{"compound": "cubic CeO2", "method": "DFT-PBE", "formation energy [eV per atom]": -3.4, "expt.": "formation enthalpy = -3.76 eV/atom (thermochemical measurement)"}